First-principles data

pertechnetyl fluoride (TcO$_3$F) (P2$_1$/c) by r2SCAN+rVV10 => calculated Kane energy E$_P$ of the lowest direct interband transition 0.56 eV
LaSn$_2$ (Cmmm) by r²SCAN => mean atomic volume 29.8 Å³ per atom
SrMg$_2$P$_2$ (P-3m1) by r²SCAN => average effective mass of the heavier carrier 0.71 m₀
Li$_2$MnO$_2$ (Immm) by GGA-PBE => total magnetic moment per atom 0.00 μB/atom
palladium dioxide (PdO$_2$) (I4$_1$/amd), -1.5% strain applied along the [001] axis by r²SCAN => calculated E$_g$ 0.00 eV
TaCoSi (P-62m), no spin by r²SCAN => E$_{form}$ -0.55 eV atom⁻¹
cubic BAs (F-43m), -2.25% uniaxial strain along [110] by r²SCAN => mean atomic volume 13.5 Å³ per atom; vs lab value: unstrained BAs (F-43m): volume = 13.63 Å³/atom (diffraction)
ZrIrSi (P-62m) by r²SCAN => mean atomic volume 16.0 Å³ per atom
HfAuTl (F-43m) by r²SCAN => density 14.15 g/cc, decomposition energy ΔE$_d$ (compound minus competing phases) 155 meV atom⁻¹, cohesive energy 4.19 eV atom⁻¹
TaAgCuAl (P4mm) by GGA-PBE => E$_{form}$ -0.07 eV atom⁻¹
CsPd6S3 (Cmmm) by r²SCAN => mean atomic volume 21.8 Å³ per atom
KNiCrF$_6$ (P-31c) by r2SCAN+U+rVV10 => density 3.30 g/cc, decomposition energy ΔE$_d$ (compound minus competing phases) 20 meV atom⁻¹
Li$_2$PdSe$_2$ (Immm) by r²SCAN => mean atomic volume 21.3 Å³ per atom
SrCu$_2$GeS$_4$ (I222) by r²SCAN => E$_{form}$ -0.89 eV atom⁻¹
W$_2$IrPt (Pmm2) by GGA-PBEsol => density of states within about 0.2 eV of the Fermi energy 0.474 states/eV per atom, average v$_F$ 5.529 10⁵ m/s, modulus of rigidity (Hill average) 196.9 GPa, Hill-averaged Young's modulus 496.8 GPa, direction-averaged ω$_p$ 5.408 eV, (ρλ)_avg over directions 10.36 10⁻¹⁶ Ω m²
ZrNi$_4$Rh (F-43m) by GGA-PBEsol => mean atomic volume 12.4 Å³ per atom
Hg$_6$CdSb (I4/mmm) by r²SCAN => density 11.02 g/cc, cohesive energy 0.76 eV atom⁻¹, electronic DOS g(E$_F$) 0.446 per eV per atom
MnFeAs (P-62m) by r²SCAN => μ_0M (r2SCAN) 1.42 T, magnetic anisotropy field μ₀H_K calculated self-consistently with r²SCAN -0.7 T, theoretical maximum BH product from self-consistent r2SCAN calculations 0 kJ/m³, hardness parameter κ from self-consistent r2SCAN calculations 0.00
Li$_2$PbTiO$_4$ (I-4m2), pressure: 2 GPa by LDA+U (remark: doubtful) => CBM effective mass 0.88 m₀
Pb$_2$HgO$_2$Cl$_2$ (C2/m) by rev-vdW-DF2 => mean atomic volume 22.0 Å³ per atom
CaHg$_2$ (P6/mmm) by GGA-PBEsol => mean atomic volume 24.6 Å³ per atom
half-Heusler LiInGe (F-43m) by GGA-PBEsol => E$_{form}$ -0.26 eV atom⁻¹
InBAs$_2$ (I-42d) by r²SCAN => high-frequency relative permittivity 12.42, lowest optical phonon frequency ω$_{opt}$(Γ) 81 cm^-1, highest Γ-point phonon frequency including LO–TO splitting 574 cm^-1
magnesium fluoride (MgF$_2$) (I4/m) by HSE => calculated min. direct gap 9.50 eV, density 2.54 g/cc, decomposition energy ΔE$_d$ (compound minus competing phases) 51 meV atom⁻¹; vs lab value: MgF2 (P42/mnm): optical gap = 11.8 eV (single crystal, approximate one-photon absorption edge); MgF2 (sellaite, P42/mnm): density = 3.148 g/cm³ (artificial material)
magnesium antimonate (MgSb$_2$O$_6$) (P-31m) by r²SCAN => density 5.75 g/cc, decomposition energy ΔE$_d$ (compound minus competing phases) 72 meV atom⁻¹, cohesive energy 4.53 eV atom⁻¹; vs lab value: MgSb2O6 (byströmite, P42/mnm): density = 5.99 g/cm³ (calculated from X-ray cell)
W2RhAl5 (P4/mmm) by GGA-PBEsol => density 8.523 g/cc, avg. NN distance r$_{NN}$ 2.690 Å, a-axis lattice constant 3.804 Å, lattice parameter c 8.152 Å, mean distance between the rhodium site and the 12 closest atoms 2.721 Å
potassium triselenide (K$_2$Se$_3$) (P2$_1$2$_1$2) by DD-r2SCANH with spin-orbit coupling => minimum direct energy gap less the fundamental gap with the dielectric-dependent hybrid DD-r²SCANH 0.00 eV
SbSeI (C2/m), gap: own, wavelength: 589, thickness: 500 by r2SCAN+D4 with independent particles and r2SCAN+D4's gap, at long wavelengths => static refractive index in the independent-particle approximation 3.28, Δn(ω→0) in the IPA 0.774
AlB2 (P6/mmm) by GGA-PBE => mean atomic volume 8.6 Å³ per atom
RbGaCr$_2$O$_8$ (C2/m) by HSE => calculated min. direct gap 3.92 eV
CsBa$_2$Br$_4$Cl (I4/mcm) by r2SCAN+rVV10 => total magnetic moment per atom 0.00 μB/atom
LiIr (P-6m2) by vdW-DF-cx => mean atomic volume 13.3 Å³ per atom; vs lab value: volume = 13.36 Å³/atom (diffraction)